Calculated properties

With DFT-r2SCAN, we obtain for Bi1 Li1 Mn1 in P4/nmm (on the lattice of LiMnSb) a DOS within ~0.2 eV of E<sub>F</sub> of 0.359 states/eV per atom, a spin polarization P close to the Fermi level of -62.89 % and a maximum spin magnetic moment on a single atom of 4.569 μB.
With DFT-PBEsol, we obtain for Nb1 Pd8 Pt2 Ta1 in C2/m (+1.5% uniaxial strain along [100]) (remark: without LO-TO splitting) a top zone-centre optical mode of 216 cm⁻¹.
Calculations on a F-for-O substitution (F<sub>O</sub>) in Li2 O2 in C2/m with DD-RSH-CAM (remark: further charges may be stable) yield a transition level ε(1−/0) measured from the VBM of 4.16 eV and a transition level ε(1−/0) measured down from the CBM of 3.90 eV.
Calculations on Pt5 S3 Se6 Te1 in P3m1 with HSE06+D3(BJ) yield a DOS within ~0.4 eV of E<sub>F</sub> of 0.190 states/eV per atom.
Calculations on Cl2 H1 K1 in I4/mcm with r2SCAN+rVV10 yield an E_above_hull of 0.0 meV/atom, a cohesive energy of the solid of 2.97 eV per atom and a crystallographic density D<sub>x</sub> of 2.04 g cm⁻³.
With DFT-r2SCAN, we obtain for Ca2 Ga1 Ge3 Ir4 in P-4m2 a formation energy of -0.72 eV per atom.
With DFT-r2SCAN, we obtain for MgAl2Si6O16 in P1 a Mg-site V<sub>zz</sub> of -1.50 ×10²¹ V/m², an EFG asymmetry parameter η at the Mg site of 0.32, a magnitude of the Mg quadrupole coupling constant of 7.20 MHz and a highest nuclear quadrupole resonance frequency of magnesium of 2.12 MHz.
Experiment gives CrSbS3 (Pnma) a band gap of 0.9 eV (resistivity against temperature). Calculations on CrSbS3 in P21/m with DFT-HSE06 yield a calculated band gap of 0.89 eV.